Computed values

| compound | symmetry | method | calculated smallest direct gap including spin–orbit coupling (SOC) [eV] | experiment |
|---|---|---|---|---|
| copper tantalum sulfide CuTaS3 | Pnma | r2SCAN | 0.64 | optical gap 1.0 eV (roughly, at an unstated temperature, by diffuse reflectance, on a powder) |
| potassium lithium lanthanum antimonide KLi2LaSb2 | P-3m1 | r²SCAN+rVV10 | 1.41 | - |
| SnBF4I | C2/m | r²SCAN+rVV10 | 3.53 | - |
| radium magnesium antimonide Ra2MgSb2 | Ibam | r²SCAN+rVV10 | 0.99 | - |